First-principles data

Mn<sub>3</sub>ReO<sub>6</sub> (P1, #1); hybrid DFT (HSE06); sizes of the largest moments within atomic spheres (Mn) 4.20 μB; sizes of the largest moments within atomic spheres (Re) 0.41 μB [experimental value: Mn3ReO6 (P21/c): ordered moment = 4.5 μB (for Mn, 10 K, powder neutron diffraction), ordered moment = 1 μB (for Re, 10 K, powder neutron diffraction)]
Ca3YMn4O12 (Pm); hybrid DFT (HSE06); sizes of the largest moments within atomic spheres (Mn) 2.90 μB